First-principles data

- Sc4Pt2Zn [R-3m]: r²SCAN stiffness matrix element C11 153 GPa, stiffness matrix element C12 96.7 GPa, stiffness matrix element C13 78.0 GPa, stiffness matrix element C33 156 GPa, stiffness matrix element C44 45.8 GPa, stiffness matrix element C14 1.0 GPa
- ZnBeTe₂ [Pmn2₁]: r2SCAN+rVV10 and r2SCAN stiffness matrix element C44 27.0 GPa, stiffness matrix element C55 25.3 GPa, stiffness matrix element C66 32.3 GPa
- SrMgPt₂Ga₄ [Amm2]: r²SCAN stiffness matrix element C44 28.5 GPa, stiffness matrix element C55 35.2 GPa, stiffness matrix element C66 64.2 GPa
- C₉H₄Cl₆O₄ [P2₁]: r2SCAN+rVV10 stiffness matrix element C46 -0.5 GPa
- beta-Cu₂P₂O₇ [C2/m]: r²SCAN stiffness matrix element C11 115 GPa, stiffness matrix element C12 43.8 GPa, stiffness matrix element C13 74.9 GPa, stiffness matrix element C22 285 GPa, stiffness matrix element C23 133 GPa, stiffness matrix element C33 223 GPa
- Ba₃SbP [Cmmm]: r2SCAN+rVV10 stiffness matrix element C44 12.7 GPa, stiffness matrix element C55 7.0 GPa, stiffness matrix element C66 10.8 GPa
- ZnFeVO₄ [C2/m]: r2SCAN+U stiffness matrix element C44 66.6 GPa, stiffness matrix element C55 67.1 GPa, stiffness matrix element C66 65.3 GPa, stiffness matrix element C15 -11.8 GPa, stiffness matrix element C25 19.0 GPa, stiffness matrix element C35 -1.1 GPa
- C₆H₈MnN₁₀O₂ [Aea2]: r2SCAN+rVV10 stiffness matrix element C11 51.0 GPa, stiffness matrix element C12 13.6 GPa, stiffness matrix element C13 36.6 GPa, stiffness matrix element C22 77.9 GPa, stiffness matrix element C23 10.6 GPa, stiffness matrix element C33 40.1 GPa
- CrSe₂ [P6₃/mmc]: r2SCAN+rVV10 stiffness matrix element C11 122 GPa, stiffness matrix element C12 36.3 GPa, stiffness matrix element C13 11.7 GPa, stiffness matrix element C33 40.6 GPa, stiffness matrix element C44 10.5 GPa
- Ti₂SnS₄ [C2/m]: r²SCAN stiffness matrix element C11 103 GPa, stiffness matrix element C12 30.3 GPa, stiffness matrix element C13 27.3 GPa, stiffness matrix element C22 136 GPa, stiffness matrix element C23 33.2 GPa, stiffness matrix element C33 104 GPa
- jeppeite (K₂Ti₆O₁₃) [C2/m]: r²SCAN stiffness matrix element C44 72.3 GPa, stiffness matrix element C55 45.1 GPa, stiffness matrix element C66 54.9 GPa, stiffness matrix element C15 9.9 GPa, stiffness matrix element C25 3.9 GPa, stiffness matrix element C35 20.9 GPa
- Au₃ZnGa₂ [Pmmn]: r²SCAN stiffness matrix element C11 111 GPa, stiffness matrix element C12 85.8 GPa, stiffness matrix element C13 78.6 GPa, stiffness matrix element C22 108 GPa, stiffness matrix element C23 80.1 GPa, stiffness matrix element C33 244 GPa
- Pt₄GaAl₃ [R3]: r²SCAN stiffness matrix element C15 0.3 GPa
- GdNiC2 [Amm2]: r²SCAN stiffness matrix element C44 135 GPa, stiffness matrix element C55 92.8 GPa, stiffness matrix element C66 83.0 GPa
- Y₂Ru₂B₂C [C2/m]: r²SCAN stiffness matrix element C11 282 GPa, stiffness matrix element C12 85.4 GPa, stiffness matrix element C13 83.3 GPa, stiffness matrix element C22 223 GPa, stiffness matrix element C23 87.0 GPa, stiffness matrix element C33 237 GPa
- MgCrO4 [Cmcm]: r²SCAN stiffness matrix element C11 212 GPa, stiffness matrix element C12 50.9 GPa, stiffness matrix element C13 51.1 GPa, stiffness matrix element C22 118 GPa, stiffness matrix element C23 27.6 GPa, stiffness matrix element C33 102 GPa
- Ti₂TaRh₃ [P4/mmm]: r²SCAN stiffness matrix element C11 351 GPa, stiffness matrix element C12 130 GPa, stiffness matrix element C13 190 GPa, stiffness matrix element C33 299 GPa, stiffness matrix element C44 73.1 GPa, stiffness matrix element C66 46.0 GPa
- hcp Tb: r²SCAN stiffness matrix element C11 78.9 GPa, stiffness matrix element C12 25.2 GPa, stiffness matrix element C13 20.1 GPa, stiffness matrix element C33 77.6 GPa, stiffness matrix element C44 24.8 GPa [expt.: C11 = 68.55 GPa (295 K, measured values compiled by Hearmon), C12 = 25 GPa (single crystal), C13 = 21.8 GPa (hexagonal, single crystal, 298 K), C33 = 74.4 GPa (single crystal), C44 = 21.75 GPa (α, close-packed hexagonal, single crystal, 300 K)]
- AgRhF₆ [P1̄]: r²SCAN stiffness matrix element C24 5.3 GPa, stiffness matrix element C25 -7.2 GPa, stiffness matrix element C26 -1.5 GPa, stiffness matrix element C34 -7.9 GPa, stiffness matrix element C35 5.9 GPa, stiffness matrix element C36 -2.0 GPa
- Ba₃Cu₄Si₄ [C2/m]: r²SCAN stiffness matrix element C46 -2.5 GPa
- Ti3Ta3Pt2 [R32]: r²SCAN stiffness matrix element C11 347 GPa, stiffness matrix element C12 130 GPa, stiffness matrix element C13 149 GPa, stiffness matrix element C33 332 GPa, stiffness matrix element C44 126 GPa, stiffness matrix element C14 25.1 GPa
- Y₂NiAu [P2₁/m]: r²SCAN stiffness matrix element C11 119 GPa, stiffness matrix element C12 82.2 GPa, stiffness matrix element C13 67.4 GPa, stiffness matrix element C22 111 GPa, stiffness matrix element C23 76.4 GPa, stiffness matrix element C33 102 GPa
- NaCdVO₄ [Cmcm]: r²SCAN stiffness matrix element C11 87.8 GPa, stiffness matrix element C12 18.2 GPa, stiffness matrix element C13 38.1 GPa, stiffness matrix element C22 108 GPa, stiffness matrix element C23 68.2 GPa, stiffness matrix element C33 200 GPa
- SrTaF₇ [P2₁/m]: r²SCAN stiffness matrix element C46 -5.0 GPa